Calculations on LuAuGe in P63mc (at 12 GPa) with r2SCAN meta-GGA yield a calculated bandgap of 0.0 eV.
Calculations on Al5Ga3N8 in P-4 with SCAN yield a calculated bandgap of 3.5 eV.
Calculations on MgTe2O5 in P4_2/nbc with the Bethe-Salpeter equation (on r²SCAN's bands) yield a Bethe-Salpeter binding energy Eb of the first singlet exciton of 0.557 eV.
With DD-r²SCANH with spin-orbit coupling, we obtain for KCuS in Pnma a DD-r²SCANH direct–fundamental gap difference Eg,dir − Eg of 0.03 eV.
With r2SCAN meta-GGA, we obtain for Au2NbSe2 in Pm (without spin polarization) a mass density of 10.29 g cm⁻³, a cohesive energy Ec of 4.13 eV/atom and a DOS at the Fermi level of 0.42 per eV per atom.
Calculations on CaLaIn2 in I4/mmm with GGA-PBE yield a V/N of 30 Å³/atom.
Calculations on CuTe2I in P2_1/c with r²SCAN+rVV10 yield a V/N of 31 Å³/atom. When it is measured, the volume is 30.99 Å³/atom (diffraction).
Calculations on Cs2PtI5 in P4/mmm with r²SCAN+rVV10 yield a mass density of 5.13 g cm⁻³, a ΔE vs. competing phases of 38 meV/atom and a cohesive energy Ec of 2.87 eV/atom.